DFT results

Formula & Symmetry & System & Method & Remark & Result & experiment \\
\hline
MnCoB3 & Cmcm & (131) surface, ending in CoB3 over Mn & r2SCAN meta-GGA & - & E$_{surf}$ 1.9 J/m2 & - \\
monoclinic Ge1 Se6 Si2 & C2/c, monoclinic & - & r²SCAN+rVV10 & - & elastic stiffness constant C$_{11}$ 53.2 GPa; elastic stiffness constant C$_{12}$ 25.4 GPa; elastic stiffness constant C$_{13}$ 15.1 GPa; elastic stiffness constant C$_{22}$ 36.8 GPa; elastic stiffness constant C$_{23}$ 18.2 GPa; elastic stiffness constant C$_{33}$ 42.9 GPa & - \\
orthorhombic Ba2 Ga1 S5 Sc1 & Cmc2$_{1}$, orthorhombic & - & r2SCAN meta-GGA & signs depend on the cell's orientation & second-harmonic generation coefficient d31 -7.94 pm/V; second-harmonic generation coefficient d32 4.81 pm/V; second-harmonic generation coefficient d33 3.61 pm/V & - \\
tetragonal La5 Mg4 Sn1 & P4/mmm, tetragonal & - & r2SCAN meta-GGA & - & total spin moment (SOC included) 0.18 μB per formula unit & - \\
monoclinic Na$_{6}$(PO$_{4}$)$_{2}$·H$_{2}$O & C2/c, monoclinic & - & HSE06 hybrid DFT & - & theoretical E$_{g}$ 6.6 eV & - \\
tetragonal Co2 In1 Nb2 Sb1 & I$\bar{4}$2d, tetragonal & - & r2SCAN meta-GGA & - & maximum TSM electromechanical coupling k² 9.8 %; largest thin-film piezoelectric coefficient e$_{31}$,f 2.02 C/m²; maximum piezoelectric energy-harvesting figure of merit (FOM) 12.4 GPa & - \\
rhombohedral C3 N2 Nb1 Ti4 & R$\bar{3}$m, rhombohedral & - & r2SCAN meta-GGA & - & n(N 2p) per atom summed over filled states 4.2; centroid of the occupied N 2p PDOS (E$_{F}$ = 0) -4.98 eV & - \\
rhombohedral Ga2 Ir7 Y3 & R$\bar{3}$m, rhombohedral & - & r2SCAN meta-GGA & - & E$_{form}$ -0.8 eV/atom & - \\
1T-platinum ditelluride & - & - & TPSS & - & average volume per atom 25 Å³ per atom & volume 24.43 Å³/atom (diffraction) \\
K3Na2ReO6 & C2/m & - & r²SCAN + SOC & - & spin-orbit-induced spin splitting in the valence band 0.00 meV; coefficient α of the SOC-induced valence-band spin splitting 0.00 eV Å; magnitude of the conduction-band spin splitting 0.00 meV; conduction-band spin-splitting constant α 0.00 eV Å & - \\
monoclinic As1 In4 N1 P1 Sb1 & Cm, monoclinic & under uniaxial strain of +0.75% in the [010] direction & GGA-PBEsol & - & average volume per atom 25 Å³ per atom & - \\
orthorhombic Ca1 La1 Mg10 & Pmmm, orthorhombic & - & r2SCAN meta-GGA & - & electronic density of states at the Fermi level N(E$_{F}$) 0.53 per eV per atom & - \\
monoclinic Bi1 Ca1 Cu1 S3 & P2$_{1}$/m, monoclinic & - & r2SCAN meta-GGA & - & Cu–S nearest-neighbor distance 2.38 angstrom; Bi–S nearest-neighbor distance 2.81 angstrom; Ca–S nearest-neighbor distance 2.92 angstrom & - \\
tetragonal Cu2 Dy1 Gd1 O2 S2 & P4mm, tetragonal & - & r2SCAN meta-GGA & - & electron density-of-states effective mass 0.37 m_e; effective conduction band density of states (300 K) 5.7e+18 cm⁻³; E(next same-spin CB) − E(lowest CB) 0.46 eV; hole effective mass m$_{h}$* 1.2 m_e; hole DOS effective mass 2.7 m_e; effective density of states at the valence band edge at 300 K 1.1e+20 cm⁻³ & - \\
rhombohedral Ga4 La1 Ni1 Rh2 & R$\bar{3}$m, rhombohedral & - & r2SCAN meta-GGA & - & n(Rh 4d) per atom summed over filled states 8.4; centroid of the occupied Rh 4d PDOS (E$_{F}$ = 0) -2.81 eV; n(Ga 4s) per atom summed over filled states 1.1; centroid of the occupied Ga 4s PDOS (E$_{F}$ = 0) -7.07 eV; n(Ga 4p) per atom summed over filled states 2.1; centroid of the occupied Ga 4p PDOS (E$_{F}$ = 0) -3.62 eV & - \\
rhombohedral Al1 In2 Pd4 Sr1 & R$\bar{3}$m, rhombohedral & - & r2SCAN meta-GGA & metallic, and in good metals electrons carry most of the heat & bulk modulus divided by modulus of rigidity 2.72; longitudinal speed of sound 3.77 km/s; sound velocity v$_{T}$ (shear mode) 1.87 km/s; mean acoustic wave velocity 2.10 km/s; Debye temperature T$_{D}$ 231 K; lower limit of lattice thermal conductivity 0.57 W/(m K) & - \\
NbBO$_{4}$ (110) (I4$_{1}$/amd) on BaHBr (101) (P4/nmm) & - & - & r²SCAN+rVV10 & - & separation work 0.733 J/m2; shortest nearest-neighbour distance across the interface 2.61 angstrom; interface dipole potential step ΔV 0.383 eV & - \\
monoclinic Gd1 K1 O7 P2 & C2, monoclinic & - & r2SCAN meta-GGA & - & electron density-of-states effective mass 37 m_e; effective conduction band density of states (300 K) 5.6e+21 cm⁻³; E(next same-spin CB) − E(lowest CB) 0.04 eV; exchange splitting between the conduction band minima of the two spin channels 1.24 eV; hole effective mass m$_{h}$* 8.3 m_e; hole DOS effective mass 7.1 m_e & - \\
B2 RuAl & Pm-3m & +4.5% shear strain between [001] and [110] & HSEsol & - & frequency of the lowest Γ-point optical mode (negative values denote imaginary frequencies) 295.0 cm⁻¹ & - \\
SrSn2Te3 & Pmc21 & 119Sn Mössbauer spectrum & r²SCAN+rVV10 & - & ⟨δ⟩ relative to CaSnO$_{3}$ or SnO$_{2}$ 3.41 mm/s & - \\
Zr2TiNi3PdAs4 & Pm & electrons & HSE06 + SOC & - & maximum power factor per unit relaxation time (PF/τ) at 300 K 5.6 ×10¹⁰ W/(m K² s); maximum power factor per unit relaxation time (PF/τ) at 600 K 13 ×10¹⁰ W/(m K² s); maximum power factor per unit relaxation time (PF/τ) at 900 K 13 ×10¹⁰ W/(m K² s) & - \\
orthorhombic As1 Cu1 O4 & Cmcm, orthorhombic & gap: HSE06, wavelength: 193, period: 100, width: 30, height: 150 & Meep, on r²SCAN & - & wire-grid polarizer extinction ratio at 193 nm 12.1 dB; pass-axis transmittance of the wire grid at 193 nm 44 % & - \\
orthorhombic Am1 Ce1 S3 & Pnma, orthorhombic & - & HSE06 hybrid DFT & - & theoretical E$_{g}$ 1.4 eV & - \\
cubic N4 Sc1 Ta3 & Pm$\bar{3}$m, cubic & - & r2SCAN meta-GGA & - & E$_{form}$ -1.3 eV/atom & - \\
triclinic InAsO$_{4}$·H$_{2}$O & P$\bar{1}$, triclinic & - & r²SCAN + SOC & - & r2SCAN E$_{g}$ w/ SOC 3.17 eV & - \\
tetragonal Li1 P1 Se4 Zn1 & I$\bar{4}$, tetragonal & - & r²SCAN+rVV10 & - & basal-plane hole effective mass 0.82 m_e; m$_{h}$* along c 1.1 m_e & - \\
tetragonal Sc1 Te4 & P4/mcc, tetragonal & - & r²SCAN+rVV10 & - & E$_{form}$ -0.7 eV/atom & - \\
monoclinic Cl6 K1 Np1 Rb2 & P2$_{1}$/c, monoclinic & - & r²SCAN+rVV10 & - & energy above the convex hull 36 meV per atom; cohesive energy of the solid 3.93 eV/atom; crystal density 3.33 g/cc; ΔE$_{f}$ with SOC -2.365 eV/atom & - \\
tetragonal As1 Pd5 Zr1 & P4/mmm, tetragonal & neutral vacant Zr site, simulation box of 28 atoms & r2SCAN meta-GGA & - & electronic DOS in a window of about ±0.4 eV centered on the Fermi energy 0.301 states/eV per atom & - \\
rhombohedral C7 Si6 Sn1 & R3m, rhombohedral & - & GGA-PBEsol & - & frequency of the lowest Γ-point optical mode (negative values denote imaginary frequencies) 82.28 cm⁻¹; direction-averaged optical dielectric constant 7.558; lattice thermal conductivity (κ$_{xx}$ + κ$_{yy}$ + κ$_{zz}$)/3 at 300 K 150.1 W/(m K); lattice contribution to the thermal conductivity normal to the c axis at 300 K 197.7 W/(m K); phonon thermal conductivity along the c-axis at 300 K 54.78 W/(m K); direction-averaged lattice contribution to the thermal conductivity at 300 K with every element isotopically pure 185.0 W/(m K) & - \\
monoclinic Br1 Cl4 Na1 Pa1 & C2/m, monoclinic & - & r²SCAN+rVV10 & - & n(Pa 6d) per atom summed over filled states 2.1; n(Pa 5f) per atom summed over filled states 1.8; mean energy of the filled protactinium 5f states measured from the valence band edge -1.50 eV; n(Br 4p) per atom summed over filled states 5.2; mean energy of the filled bromine 4p states measured from the valence band edge -3.71 eV; n(Cl 3p) per atom summed over filled states 5.4 & - \\
Sr2SeI2 & P-3m1 & - & r²SCAN+D3(BJ) & - & average volume per atom 39 Å³ per atom & - \\